Within HSEsol, Cs₃Sb₇ (space group R3) is found to have a calculated VBM–CBM gap of 1.16 eV.
Within GGA-PBEsol, A-type yttrium oxide (space group P-3m1) is found to have a lowest zone-center optical phonon frequency (negative if imaginary) of 140.1 cm⁻¹, a lattice thermal conductivity (κ_xx + κ_yy + κ_zz)/3 at 300 K of 5.932 W m⁻¹ K⁻¹, a lattice contribution to the thermal conductivity normal to the c axis at 300 K of 5.821 W m⁻¹ K⁻¹ and a mean phonon thermal conductivity κ_ph at 300 K, excluding phonon-isotope scattering of 5.934 W m⁻¹ K⁻¹. In experiments on Y2O3 (Ia-3), the thermal conductivity is 14 W/(m K) (293 K).
Within LDA, Ca₂TlN (space group R-3m) is found to have a cell volume per atom of 21.4 A^3/atom.
Within optB86b-vdW, SnSiP (space group P-3m1) is found to have an enthalpy of formation of -0.06 eV/atom.
Within r²SCAN+rVV10, RbNi₃O₆ (space group C2/m) is found to have an enthalpy of formation of -1.23 eV/atom.
half-Heusler TiCoSb (space group F-43m) was studied in LDA, where its enthalpy of formation equals -0.79 eV/atom.
Within GGA-PBE, BP (space group Fm-3m) is found to have a cell volume per atom of 10.1 A^3/atom. Experimentally, BP (F-43m) has a volume of 11.77 Å³/atom (diffraction).
cubic perovskite EuPdH₃ was studied in r²SCAN, where its G equals 40.5 GPa and its E equals 106 GPa.
Within r²SCAN+U+rVV10, Na₃GdMn₂O₆ (space group C2/m) is found to have a net spin moment of 0.00 Bohr magnetons per atom.
Within r²SCAN+rVV10, PdBr₂ (palladium(II) bromide) (space group C2/c) is found to have an enthalpy of formation of -0.38 eV/atom. Measurements on PdBr2 (P21/c) find a formation enthalpy of -104.2 kJ/mol (298 K).
Rb4WO5 (space group Cm) was studied in r²SCAN, of the electrons alone, at long wavelengths, where its n equals 1.646 and its birefringence δ equals 0.097.
Within mBJ, zinc-blende gallium arsenide (space group F-43m) is found to have a m_e* of 0.08 m₀. Experimentally, it has an electron mass of 0.067 m_e (zinc blende, literature value).
Cr3GeN (space group P-421m) (double counting: fixed, kelvin: 600) was studied in PBEsol+DMFT at 600 K with a fixed double counting, paramagnetic, where its DMFT-calculated electronic gap of the paramagnet equals 0.0 eV, its effective mass enhancement from dynamical mean-field theory equals 3.3, its linear specific-heat coefficient γ (DMFT, per f.u.) equals 56.4 mJ/(mol K²), its maximum persistent local moment μ_loc (one Cartesian component, paramagnetic DMFT) equals 1.7 Bohr magnetons and its largest instantaneous local magnetic moment along one axis from DMFT equals 2.63 Bohr magnetons.
Within GGA-PBE, KTaSe₃ (space group P6₃mc) is found to have a crystal density of 5.17 g/cm^3, an E_compound − E_competing phases of -23 meV per atom, a cohesive energy of the solid of 4.31 eV/atom and a DOS at E_F of 0.14 per eV per atom.
CsBrO₃ (cesium bromate) (space group R3m) was studied in HSE06, where its calculated min. direct gap equals 5.93 eV, its crystal density equals 4.06 g/cm^3 and its E_compound − E_competing phases equals 208 meV per atom.
Within r²SCAN+rVV10, CuZnI3 (space group Cm) is found to have a bulk modulus K of 22 GPa.